DFT results

cubic barium difluoride in Fm-3m, No. 225 was studied in HSE06+D3 (remark: without LO-TO splitting), where its highest-frequency Γ mode without LO–TO splitting equals 248 cm-1. In the lab, BaF2 (Fm-3m) shows a highest zone-centre phonon of 240.9 cm⁻¹ (fluorite, single crystal, 300 K, Raman spectroscopy).
Within PET-OMAD-S (machine-learned potential), GaB3Sb2As2 in Cm, No. 8 (remark: without LO-TO splitting) is found to have a highest-frequency Γ mode without LO–TO splitting of 627 cm-1.
BaScSnF in P4/nmm, No. 129 was studied in vdW-DF3-opt2 (remark: without LO-TO splitting), where its highest-frequency Γ mode without LO–TO splitting equals 224 cm-1.
Within PET-MAD-S 1.6 (machine-learned potential), MgLa4Al in P4/mmm (remark: doubtful: it relaxed to a cell whose proportions differ from the given one's by over 8%; without LO-TO splitting) is found to have a highest-frequency Γ mode without LO–TO splitting of 207 cm-1.
Sb3AsS2Se4 in Cm, No. 8 was studied in r2SCAN+D3(BJ) (remark: without LO-TO splitting), where its highest-frequency Γ mode without LO–TO splitting equals 244 cm-1.
Within SevenNet-0 (machine-learned potential), HfPd6Zn in P4/mmm (+1.5% biaxial strain in the (001) plane, other dimensions held) (remark: without LO-TO splitting) is found to have a highest-frequency Γ mode without LO–TO splitting of 162 cm-1.
Within PBEsol+D3(BJ), calcium thioaluminate in R-3m, No. 166 (under +4.5% shear between [1-100] and [0001]) (remark: without LO-TO splitting) is found to have a highest-frequency Γ mode without LO–TO splitting of 595 cm-1.
BeHgZnSe3 in Imm2, No. 44 was studied in r2SCAN (remark: without LO-TO splitting), where its highest-frequency Γ mode without LO–TO splitting equals 487 cm-1.
Au2Cd in Immm was studied in PBEsol (remark: without LO-TO splitting), where its highest-frequency Γ mode without LO–TO splitting equals 132 cm-1.
C6H8As2 in P21/c, No. 14 was studied in rVV10 (remark: without LO-TO splitting), where its highest-frequency Γ mode without LO–TO splitting equals 3015 cm-1.
Within r2SCAN, HfZrO4 in P21 (remark: without LO-TO splitting) is found to have a highest-frequency Γ mode without LO–TO splitting of 733 cm-1.
Within HSE06, BaSrPt2Ge6 in Amm2, No. 38 (-1.5% axial strain in the [001] direction) (remark: without LO-TO splitting) is found to have a highest-frequency Γ mode without LO–TO splitting of 237 cm-1.